r2SCAN run on wurtzite MnTe finished: net magnetic moment μ = 0.00 μB/atom
PBEsol run on β-CN₂Sr, biaxially strained by +0.8% in the (0001) plane finished: orientationally averaged effective hole mass (harmonic average) = 0.865 m_0, strain energy Es = 0.503 meV/atom, avg. in-plane stress (+ = tension) = 0.705 GPa
PBE+D3(BJ) run on AsClLuTl [R3m], 2D slab, 1L finished: cleavage energy = 0.26 J/m²
r2SCAN run on GeHg₂Se₄ [I4̄] finished: ΔHf = -0.29 eV per atom
r2SCAN run on Ba₂N₄Nb₅O₅ [P4/mmm] finished: ΔHf = -2.00 eV per atom
r2SCAN run on AlKSi [Cmcm] finished: net magnetic moment μ = 0.00 μB/atom
r2SCAN run on B₂CrRe₃ [Cmcm] finished: cell volume per atom = 11.0 A^3/atom
r²SCAN+U run on Ruddlesden-Popper FeO₄Sr₂ finished: D_calc = 5.30 g/cm3, energy relative to the most stable decomposition products = -21 meV/atom, density of states at the Fermi level = 0.09 per eV per atom
r²SCAN+rVV10 run on Rb3VSe4 [Pnma] finished: D_calc = 3.91 g/cm3, energy relative to the most stable decomposition products = -67 meV/atom, crystal binding energy relative to isolated atoms = 3.55 eV per atom
PBE run on Nb₂Pd₂Zn [I4/mmm] finished: D_calc = 9.64 g/cm3, energy relative to the most stable decomposition products = -14 meV/atom, crystal binding energy relative to isolated atoms = 4.88 eV per atom, density of states at the Fermi level = 0.50 per eV per atom
r2SCAN run on AuCsRb₄Sn₄ [I4̄], temperature: 300, doping: 20 finished: conductivity effective mass at an electron concentration of 10²⁰ cm⁻³ and 300 K = 0.83 m_0, Fermi surface complexity factor at room temperature for an electron concentration of 10²⁰ cm⁻³ = 3.5, n-type PF_max (300 K, τ = 10 fs) = 12.6 μW/(cm K²), n-type PF_max (best axis, 300 K, τ = 10 fs) = 23.0 μW/(cm K²), best-to-worst-axis S²σ ratio at room temperature, at the electron concentration that maximises the best-axis S²σ = 3.1, inertial (conductivity) effective mass at room temperature with 10²⁰ holes/cm³ = 1.87 m_0
LDA (VWN) run on KTaO3 [Pm-3m], -1% biaxial strain in the (001) plane finished: calculated minimum direct band gap = 2.682 eV; vs observed: unstrained KTaO3 (Pm-3m): smallest direct gap 4.15 eV (295 K, spectroscopic ellipsometry)